Calculated properties

Crystal & Space group & Case & Theory & Remark & Result & measured \\
\hline
Li2Sn intermetallic & Cmcm & - & r2SCAN & - & shortest Li–Li bond length 2.91 angstrom; minimum Li–Sn interatomic distance 2.93 angstrom & - \\
triplite LiCu(SO4)F & - & - & r2SCAN & - & magnetic moment 0.00 μ_B/atom & - \\
YBi2 intermetallic & I4/mcm & - & r2SCAN+rVV10 & - & dip position in the reflection spectrum 560 nm; reflectivity at the dip 50 % & - \\
rubidium telluride (Rb2Te2) & P-62m & - & r2SCAN and r2SCAN+rVV10 & - & max. EO coefficient r_ij 0.22 pm/V; largest EO figure of merit n³r 1.19 pm/V; maximum electro-optic figure of merit n³r/ε (ε along the field) 0.26 pm/V & - \\
magnesium iron chromium oxide (MgFeCrO4) & Imma & - & r2SCAN+U & - & minimum Mg–O interatomic distance 1.96 angstrom; minimum Cr–O interatomic distance 2.00 angstrom; minimum Fe–O interatomic distance 2.03 angstrom & - \\
GaCrF3 & P-1 & - & r2SCAN+U+rVV10 & - & gallium electric field gradient (V_zz) -7.43 ×10²¹ V/m²; η_Q(Ga) 0.14; size of the Ga NMR quadrupolar coupling C_Q 30.7 MHz; Ga NQR frequency ν_NQR (highest line) 15.4 MHz; chromium electric field gradient (V_zz) -2.14 ×10²¹ V/m²; η_Q(Cr) 0.35 & - \\
BaSrMgTeO6 & F-43m & - & r2SCAN & - & energy above the hull (EAH) 11 meV per atom; cohesive energy E_c 5.01 eV per atom; calculated density 6.05 g/cc; formation energy with SOC -2.517 eV per atom & - \\
NaAcSiSe4 & P21/m & - & r2SCAN+rVV10 & - & electron occupation of the 6d subshell per actinium atom 1.8; electron occupation of the 5f subshell per actinium atom 0.4; normalized first moment of the occupied Ac 5f projected density of states about the VBM -1.90 eV; electron occupation of the 3p subshell per silicon atom 2.3; electron occupation of the 4p subshell per selenium atom 4.6; normalized first moment of the occupied Se 4p projected density of states about the VBM -1.91 eV & - \\
zirconium molybdenum germanide (Zr2MoGe6) & C222 & - & r2SCAN & - & electron occupation of the 4p subshell per germanium atom 2.6; occupied Ge 4p band centre relative to E_F -3.58 eV & - \\
molybdenum carbide (Mo2C) & P-31m & (11-21) surface plane, top layer 3 Mo, then 2 C & r2SCAN & - & work function 4.66 eV & Mo2C (phase not stated): work function 4.74 eV \\
Y3Ir2PtSn3 intermetallic & P-62m & - & r2SCAN & - & interband contribution to ε_2 at 0.5 eV 51; interband contribution to ε_2 at 0.75 eV 18; interband contribution to ε_2 at 1 eV 8.5; interband contribution to ε_2 at 1.25 eV 17; interband contribution to ε_2 at 1.5 eV 25; interband contribution to ε_2 at 2 eV 17 & - \\
Ca3RhCu & Pmmn & - & r2SCAN & - & average net Bader charge per Ca atom 1.24 e; average net Bader charge per Rh atom -2.24 e; average net Bader charge per Cu atom -1.47 e & - \\
S1 Sc3 Se2 & Immm & +2% axial strain in the [001] direction & LDA & - & average DOS within approximately ±0.2 eV of the Fermi level 0.512 states/eV per atom; total energy per atom referenced to zero strain 2.364 meV per atom; stress along the uniaxial loading direction (positive for tension) 2.069 GPa & - \\
C substituting for Ge or Si at the Ti5Si3(0001)/Si0.5Ge0.5(111) interface & - & 1.88 × 10¹⁴ atoms per square centimeter & r2SCAN & another sort of site lies lower; the contact is strongly strained; a lone dopant may differ; an idealized interface; this method failed its lab check & E(Ge site, bulk Si0.5Ge0.5) − E(main interface site) 3.05 eV; E(Si site, bulk Si0.5Ge0.5) − E(main interface site) 2.94 eV; energy change on moving the dopant from the main interface site to the Si site in the sixth atomic layer on the Si0.5Ge0.5 side 2.85 eV; E_rel (replacing Si, Si0.5Ge0.5 atomic layer 3, ref. main interface site) 2.67 eV; energy on the Ge site in the first atomic layer of Si0.5Ge0.5 relative to the main interface site 1.97 eV; energy change on moving the impurity from the main interface site to the Si site in the second atomic layer of Ti5Si3 0.00 eV & - \\
cesium cerium mercury bromide (CsCeHgBr6) & P312 & - & r2SCAN+rVV10 & - & average net Bader charge per Cs atom 0.87 e; average net Bader charge per Ce atom 1.99 e; average net Bader charge per Hg atom 0.80 e; average net Bader charge per Br atom -0.61 e & - \\
barium titanium oxide (BaTi2O5) & C2 & - & HSE06 & - & cell volume per atom 12.7 Å³/atom & volume 12.70 Å³/atom (293 K, diffraction) \\
Sr3Ru2Ge7 & Cmmm & 99Ru Mössbauer spectrum & r2SCAN & - & ruthenium isomer shift referenced to metallic ruthenium -0.32 mm/s; ruthenium nuclear quadrupole coupling e²Qq -0.25 mm/s; ruthenium electric field gradient (V_zz) -3.23 ×10²¹ V/m²; η_Q(Ru) 0.11 & - \\
V4CrSi3 & I4/mcm & - & r2SCAN & - & vanadium electric field gradient (V_zz) -1.96 ×10²¹ V/m²; η_Q(V) 0.27; size of the V NMR quadrupolar coupling C_Q 2.46 MHz; V NQR frequency ν_NQR (highest line) 0.523 MHz; chromium electric field gradient (V_zz) -2.60 ×10²¹ V/m²; η_Q(Cr) 0.00 & - \\
Mn3Pt4Ni4 & Immm & -2.25% biaxial strain in the (001) plane & r2SCAN & not the ground state & average DOS within approximately ±0.4 eV of the Fermi level 0.811 states/eV per atom; spin polarisation near the Fermi level -14.80 %; largest atomic spin magnetic moment 3.737 μ_B & - \\
Eu2Cu6P5 & I4/mmm & - & r2SCAN & - & one-dimensional rms displacement of Eu atoms at 298 K 0.079 angstrom; one-dimensional rms displacement of Cu atoms at 298 K 0.111 angstrom; one-dimensional rms displacement of P atoms at 298 K 0.084 angstrom & - \\
TeO2F2 & P4/mmm & - & rSCAN & - & theoretical energy band gap 0.96 eV & - \\
Ca1 La1 N1 S1 & R3m & - & PET-MAD-S 1.6 (machine-learned potential) & - & Voigt–Reuss–Hill shear modulus 45.49 GPa; Hill Young's modulus E_H 114.4 GPa; elastic stiffness constant C11 135.0 GPa; elastic stiffness constant C12 59.35 GPa; elastic stiffness constant C13 43.67 GPa; elastic stiffness constant C33 143.0 GPa & - \\
YAg2Ga2 intermetallic & I4/mmm & - & rev-vdW-DF2 & without LO-TO splitting & highest phonon wavenumber at q = 0 (without LO–TO splitting) 248 cm^-1 & - \\
InUS4 & P2/m & - & r2SCAN+rVV10 shifted to the HSE06 gap & - & RI at 589 nm (close to the ab-plane normal) 2.50; refractive index at 589 nm in a direction 8° from the a axis 2.86; RI at 589 nm (along b) 2.87 & - \\